1. SrCa₂As₂ (P3̄m1, #164), +2.4% biaxial strain in the (0001) plane: r²SCAN length of lattice vector a 4.926 angstrom, lattice constant c 7.417 angstrom, ρ 3.384 g cm⁻³, mean nearest-neighbour distance 3.034 angstrom, smallest first-neighbour distance of calcium 2.951 angstrom, largest Ca–ligand distance in the first coordination shell 3.032 angstrom
2. alpha-Na₂B₄O₇ (P1̄, #2): HSE06+D3 length of lattice vector a 6.480 angstrom, b-axis length 8.528 angstrom, lattice constant c 10.378 angstrom, interaxial angle alpha 93.20 degrees, β angle 94.87 degrees, unit-cell parameter γ 90.53 degrees
3. ZnInPSe (R3m, #160): PBEsol length of lattice vector a 4.085 angstrom, lattice constant c 19.90 angstrom, ρ 5.026 g cm⁻³, mean nearest-neighbour distance 2.414 angstrom
4. Hg₃AsS₄Cl (P6₃mc, #186): r²SCANh length of lattice vector a 7.492 angstrom, lattice constant c 9.284 angstrom [lab value: a = 7.451, c = 9.003 Å (hexagonal)]
5. SnGePb6 (Pmm2), at 1.5 GPa: r²SCAN length of lattice vector a 4.675 angstrom, b-axis length 4.696 angstrom, lattice constant c 13.48 angstrom, ρ 8.047 g cm⁻³, mean nearest-neighbour distance 2.854 angstrom, smallest first-neighbour distance of lead 2.767 angstrom
6. Ag₂SnS₂Te (Cmc2₁, #36), +1.5% uniaxial strain along [100]: HSE06 length of lattice vector a 12.70 angstrom, b-axis length 7.383 angstrom, lattice constant c 7.085 angstrom, ρ 5.263 g cm⁻³, mean nearest-neighbour distance 2.512 angstrom, smallest first-neighbour distance of sulfur 2.381 angstrom
7. YbCd (Pm-3m), Sn substituting for Cd, 1 in 16: r²SCAN length of lattice vector a 3.745 angstrom, avg. dopant–NN distance (8 neighbors) 3.234 angstrom, ΔV_atom/V_atom 0.144 %
8. YScIn₂N₄ (R3̄m, #166): r²SCAN length of lattice vector a 3.344 angstrom, lattice constant c 31.82 angstrom, ρ 6.782 g cm⁻³, mean nearest-neighbour distance 2.331 angstrom
9. Ra₂AuInO₄ (P4/mmm, #123), Pb_Au, 1 in 4: r²SCAN length of lattice vector a 4.231 angstrom, lattice constant c 8.791 angstrom, ΔV_atom/V_atom 2.708 %
10. NbMn₂ Laves phase: SCAN length of lattice vector a 4.998 angstrom, lattice constant c 8.008 angstrom [lab value: a = 4.87, c = 7.97 Å (C14)]
11. Ag₃TiF₇ (R3m, #160): r²SCAN length of lattice vector a 7.196 angstrom, lattice constant c 9.717 angstrom, ρ 5.767 g cm⁻³, mean nearest-neighbour distance 2.062 angstrom
12. Sc8Cu8PO15 (P3m1): r²SCAN length of lattice vector a 6.485 angstrom, lattice constant c 11.59 angstrom
13. InAl3P2Sb2 (Cm), +1% biaxial strain in the (001) plane: HSE06 length of lattice vector a 13.89 angstrom, b-axis length 4.232 angstrom, lattice constant c 7.211 angstrom, ρ 3.992 g cm⁻³, mean nearest-neighbour distance 2.475 angstrom, smallest first-neighbour distance of aluminum 2.381 angstrom
14. Sr₆AsP₂At₃ (C2/m, #12), -2% uniaxial strain along [100]: r²SCAN length of lattice vector a 7.788 angstrom, b-axis length 13.82 angstrom, lattice constant c 16.33 angstrom, ρ 4.943 g cm⁻³, mean nearest-neighbour distance 3.168 angstrom, smallest first-neighbour distance of phosphorus 3.007 angstrom
15. FePd8Cu2 (C2/m), -1% biaxial strain in the (001) plane: PBEsol length of lattice vector a 13.49 angstrom, b-axis length 3.808 angstrom, lattice constant c 6.121 angstrom, ρ 11.40 g cm⁻³, mean nearest-neighbour distance 2.632 angstrom, smallest first-neighbour distance of iron 2.640 angstrom
16. La₂O₂Te (I4/mmm, #139): RPBE length of lattice vector a 4.175 angstrom, lattice constant c 13.382 angstrom [lab value: a = 4.119, c = 13.085 Å (powder X-ray diffraction)]
17. wurtzite BeO: HSE06 length of lattice vector a 2.686 angstrom, lattice constant c 4.359 angstrom, ρ 3.050 g cm⁻³, mean nearest-neighbour distance 1.639 angstrom, average nearest-neighbor distance around O (CN = 4) 1.641 angstrom [lab value: a = 2.698, c = 4.379 Å (wurtzite), density 3 g/cm³ (fiber)]
18. C₂₀H₁₄S₂ (P2₁/c, #14), at 1 GPa: HSE06+D3 length of lattice vector a 13.76 angstrom, b-axis length 7.215 angstrom, lattice constant c 6.933 angstrom, ρ 1.555 g cm⁻³, mean nearest-neighbour distance 1.201 angstrom, smallest first-neighbour distance of carbon 1.081 angstrom
19. Ba₂CaAu₃Sn₄ (P4̄m2, #115): r²SCAN length of lattice vector a 4.797 angstrom, lattice constant c 12.26 angstrom
20. tetragonal Mn₂Sb: HSE06+D3 (remark: D3 may have made this false) length of lattice vector a 4.314 angstrom, lattice constant c 6.620 angstrom [lab value: a = 4.088 Å (tetragonal)]
21. pyrite-type RuS₂ (Pa3̄, #205): r²SCAN0 length of lattice vector a 5.600 angstrom [lab value: a = 5.6 Å (pyrite, 298 K, X-ray diffraction)]
22. Fe₄Al₃ (I4/mmm, #139), +1.5% uniaxial strain along [001]: r²SCAN length of lattice vector a 3.013 angstrom, lattice constant c 19.71 angstrom, ρ 5.648 g cm⁻³, mean nearest-neighbour distance 2.502 angstrom, smallest first-neighbour distance of iron 2.467 angstrom, largest Fe–ligand distance in the first coordination shell 3.125 angstrom
23. Te2As2S (R-3m), at 4 GPa: rev-vdW-DF2 length of lattice vector a 3.859 angstrom, lattice constant c 27.44 angstrom, ρ 6.154 g cm⁻³, mean nearest-neighbour distance 2.729 angstrom, smallest first-neighbour distance of arsenic 2.698 angstrom, largest As–ligand distance in the first coordination shell 2.776 angstrom
24. HoMnO3 (P63cm): optB88-vdW length of lattice vector a 6.091 angstrom, lattice constant c 11.493 angstrom [lab value: a = 6.138, c = 11.426 Å (single crystal, powder X-ray diffraction of ground crystal)]
25. wurtzite ZnS (P6₃mc, #186): r²SCAN length of lattice vector a 3.809 angstrom, lattice constant c 6.248 angstrom [lab value: a = 3.814, c = 6.258 Å (wurtzite, metastable phase, stable above 1020 C)]
26. Pd2Al (I4/mmm): r²SCAN length of lattice vector a 2.944 angstrom, lattice constant c 9.933 angstrom, ρ 9.254 g cm⁻³, mean nearest-neighbour distance 2.562 angstrom, shortest interatomic contact 2.562 angstrom [lab value: Pd2Al (Pnma): density 9.339 g/cm³ (X-ray)]
27. Sc5Ge3 (P63/mcm), Ag substituting for Sc (15-fold site), 1 in 20: r²SCAN length of lattice vector a 7.902 angstrom, lattice constant c 5.945 angstrom, avg. dopant–NN distance (15 neighbors) 3.272 angstrom, ΔV_atom/V_atom -0.248 %
28. 24R-SiC (R3m), W substituting for Si (site 4 of 8), 4.17% W: r²SCAN length of lattice vector a 3.097 angstrom, lattice constant c 60.64 angstrom, avg. dopant–NN distance (4 neighbors) 2.045 angstrom, ΔV_atom/V_atom 1.583 %
29. Ba₃WO₆ (P2₁/c, #14): HSE06 length of lattice vector a 6.125 angstrom, b-axis length 6.294 angstrom, lattice constant c 10.62 angstrom, conventional unit cell angle β 124.6 degrees
30. Sr₂Fe₃O₃S₂ (Pbam, #55): PBEsol length of lattice vector a 7.180 angstrom, b-axis length 10.05 angstrom, lattice constant c 3.922 angstrom, ρ 5.341 g cm⁻³, mean nearest-neighbour distance 2.194 angstrom
31. CaMg2Bi2 (P-3m1), +1.5% biaxial strain in the (0001) plane: r²SCAN length of lattice vector a 4.819 angstrom, lattice constant c 7.637 angstrom, ρ 5.479 g cm⁻³, mean nearest-neighbour distance 3.026 angstrom, smallest first-neighbour distance of bismuth 2.948 angstrom, largest Bi–ligand distance in the first coordination shell 3.341 angstrom [lab value: unstrained CaMg2Bi2 (Al2CaSi2 type, P-3m1): density 5.8 g/cm³ (direct density measurement); unstrained CaMg2Bi2 (CaAl2Si2 type, trigonal, P-3m1): a = 4.733, c = 7.678 Å (300 K, neutron powder diffraction)]
32. Nb₅Al₃C (P6₃/mcm, #193): r²SCAN length of lattice vector a 7.833 angstrom, lattice constant c 5.312 angstrom, ρ 6.560 g cm⁻³, mean nearest-neighbour distance 2.492 angstrom